Computed values

Formula & Symmetry & System & lab value & Functional & Result \\
\hline
Zn2Cd3Se2Te3 & Imm2, No. 44 & - & - & HSE12+SOC & computed smallest direct gap 1.495 eV; hole mass (harmonic mean over directions) 0.238 m_e \\
ZnCdMgO3 & P3m1, No. 156 & +1.5% uniaxial strain along [1-100] & - & LDA (VWN) & computed smallest direct gap 0.525 eV \\
sellaite (magnesium fluoride) & - & (100) surface, 13.9 Å film & bulk MgF2 (P42/mnm): band gap = 12.4 eV (reflectance) & TM & computed smallest direct gap 6.599 eV \\
(11-20)-oriented Li2Ba2SbBi surface & P-6m2, No. 187 & 7.4 Å film & - & HSE06 & computed smallest direct gap 0.622 eV \\
Ag3VTe4 & P-43m & - & - & r2SCAN & computed smallest direct gap 0.838 eV \\
C6H6N4O2 & P-1, No. 2 & +2% biaxial strain in the (100) plane & - & r2SCAN+D3(BJ) & computed smallest direct gap 2.777 eV \\
lonsdaleite silicon & - & - & Si (phase not stated): smallest direct gap = 3.4 eV (4.2 K, at Γ point) & LC-ωPBE & computed smallest direct gap 6.302 eV; median energy of the optical transitions 9.229 eV \\
C12H4N2Te2 & P-1, No. 2 & - & - & r2SCAN+D3(BJ) & computed smallest direct gap 0.637 eV \\
LuInRb2S4 & P2/m, No. 10 & - & - & LDA & computed smallest direct gap 1.293 eV \\
C10H24P2O4 & C2/m, No. 12 & - & - & TM & computed smallest direct gap 3.398 eV \\
Al2InBN4 & P-42m, No. 111 & +3% biaxial strain in the (001) plane & - & PBEsol & computed smallest direct gap 1.652 eV \\
LiC2O2 & C2/m, No. 12 & +2% biaxial strain in the (010) plane & - & HISS & computed smallest direct gap 4.835 eV; energy relative to the unstrained cell 2.724 meV/atom; mean in-plane stress, positive in tension 1.919 GPa \\